Simulation summary

crystal & symmetry & system & method & result & lab value \\
\hline
CuAuCo2N & P4/mmm & - & DFT (r2SCAN) & volume 11.5 Å³ per atom & - \\
alpha-Bi2SeO5 & Aem2 & - & MACE-MPA-0+D3(BJ) (machine-learned potential) & volume 16.1 Å³ per atom & volume = 15.91 Å³/atom (293 K, diffraction) \\
Mg2La2Au2Si3Ge & C2 & - & DFT (r2SCAN) & lowest optical phonon at the zone centre (negative if imaginary) 62.45 cm⁻¹ & - \\
Sn2Mg2Ca & I4/mmm & 119Sn Mössbauer spectrum & DFT (r2SCAN) & isomer shift against CaSnO3 or SnO2 (Sn) 1.90 mm/s; quadrupole splitting (Sn) -1.16 mm/s; field gradient Vzz (Sn) 14.0 ×10²¹ V/m²; field gradient's asymmetry (Sn) 0.00 & - \\